According to DFT (PBE), rhombohedral CsReF6 (R-3m) has a crystallographic density Dx of 4.40 g/cm³, an E_hull (compound itself excluded from the hull) of -66 meV atom⁻¹, an E_coh of 4.38 eV per atom and a total DOS at the Fermi energy of 1.68 per eV per atom.
At the DFT (PBEsol) level, rhombohedral Ag2Sb (R-3m) shows a formation energy from the elements of 0.12 eV per atom.
At the DFT (PBE) level, monoclinic LaLuNi4B4 (C2) shows a crystallographic density Dx of 7.82 g/cm³, an E_hull (compound itself excluded from the hull) of 36 meV atom⁻¹, an E_coh of 5.73 eV per atom and a total DOS at the Fermi energy of 0.51 per eV per atom.
At the DFT (PBE) level, ScVCo2Sb2 (I-42d) shows a magnetic moment per atom of 0.00 Bohr magnetons per atom.
According to GFN1-xTB (tight binding), rhombohedral In6AlP5As2 (R3m) ((0001) biaxial strain, ε = +1.5%) has an E(ε) − E(0) of 3.819 meV atom⁻¹ and a mean in-plane stress σ∥ (positive = tensile) of 1.563 GPa.
According to DFT (r2SCAN), LaPt2Si2 (P4/nmm) has a maximum zone-center phonon frequency without the nonanalytic correction of 342 1/cm, a wavenumber of the softest optical phonon of 60 1/cm and a ν(La) for oscillation in unison with its own images of 116 1/cm.
According to PET-OMAD-S (machine-learned potential), cubic RuPtAgTa (F-43m) has a minimum optical phonon frequency ω_min at the Γ point (imaginary modes negative) of 125.0 1/cm.
At the hybrid DFT (HSE06) level, a (110)-oriented zinc-blende BP surface (film 19.2 angstroms in thickness) shows a surface electron affinity of 4.81 eV.
At the r²SCAN+rVV10 level, orthorhombic KCaI3 (Cmcm) shows a crystallographic density Dx of 3.88 g/cm³, an E_hull (compound itself excluded from the hull) of -10 meV atom⁻¹ and an E_coh of 3.30 eV per atom. As measured, KCaI3 (Cmcm) has a density of 3.81 g/cm³.
At the DFT (r2SCAN) level, tetragonal KLiZnS2 (I-4m2) shows a formation energy from the elements of -1.32 eV per atom.
At the DFT (PBEsol) level, trigonal SiGe (P-3m1) shows a B0 of 81 GPa.
According to DFT (PBEsol), cubic Sr3NBi (Pm-3m) has a B0 of 48 GPa.
At the DFT (r2SCAN) level, orthorhombic Cs2RuH6Te (Imm2) shows a net Bader charge of hydrogen of -0.25 e.
According to DFT (PBE), anatase (TiO2) ((001) biaxial strain, ε = -1%) has a cell volume per atom of 11.7 Å3/atom. In the lab, unstrained TiO2 (I41/amd) shows a volume of 12.01 Å³/atom (diffraction).
According to DFT (r2SCAN), tetragonal SiO2 (I-4) has a crystallographic density Dx of 1.49 g/cm³, an E_hull (compound itself excluded from the hull) of 129 meV atom⁻¹ and an E_coh of 6.34 eV per atom. Experimentally, SiO2 (hexagonal quartz-like) has a density of 2.65 g/cm³. Experimentally, SiO2 (α-quartz, P3121) has a cohesive energy of 1857 kJ/mol (298 K, atomisation enthalpy at 25 °C).
According to DFT (PBEsol), thortveitite (Sc2Si2O7) has a shear modulus (VRH average) of 72.50 GPa, a VRH-averaged elastic modulus E of 190.0 GPa, a Poisson's ratio from the Hill-averaged bulk and shear moduli of 0.311, a longitudinal acoustic velocity (polycrystalline average) of 8.829 km/s, a transverse sound velocity vt of the polycrystalline aggregate of 4.626 km/s and a Debye temperature from elastic constants of 682.5 K. As measured, Sc2Si2O7 (C2/m) has a Young's modulus of 229 GPa (beta (type C), ceramic, 300 K, nanoindentation).
According to an optimally tuned hybrid with spin-orbit coupling, Ba4(O2)Br6 (P63mc) has a calculated band gap Eg of 6.68 eV.
At the r²SCAN+D4 level, rhombohedral GeSb2Te4 (R3m) shows a calculated band gap Eg of 0.29 eV.
At the DFT (r2SCAN) level, CrB-type ScSi shows a magnetic moment per atom of 0.00 Bohr magnetons per atom.
At the DFT (r2SCAN) level, triclinic CuMn7O12 (P1) shows a crystallographic density Dx of 5.38 g/cm³, an E_hull (compound itself excluded from the hull) of 31 meV atom⁻¹, an E_coh of 4.95 eV per atom and a total DOS at the Fermi energy of 0.32 per eV per atom.
At the optB86b-vdW level, rhombohedral HoYO3 (R32) shows a crystallographic density Dx of 6.97 g/cm³ and an E_hull (compound itself excluded from the hull) of 44 meV atom⁻¹.
At the DFT (PBE) level, Ga-I (at p = 20 GPa) shows a minimum optical phonon frequency ω_min at the Γ point (imaginary modes negative) of 98.67 1/cm.
According to DFT (r2SCAN), orthorhombic SrCaF4 (Pnma) has a calculated minimum direct band gap of 8.12 eV.
At the hybrid DFT (HSE06) level, orthorhombic ErPO4 (Cmcm) (remark: 4f levels left out) shows a calculated minimum direct band gap of 8.44 eV.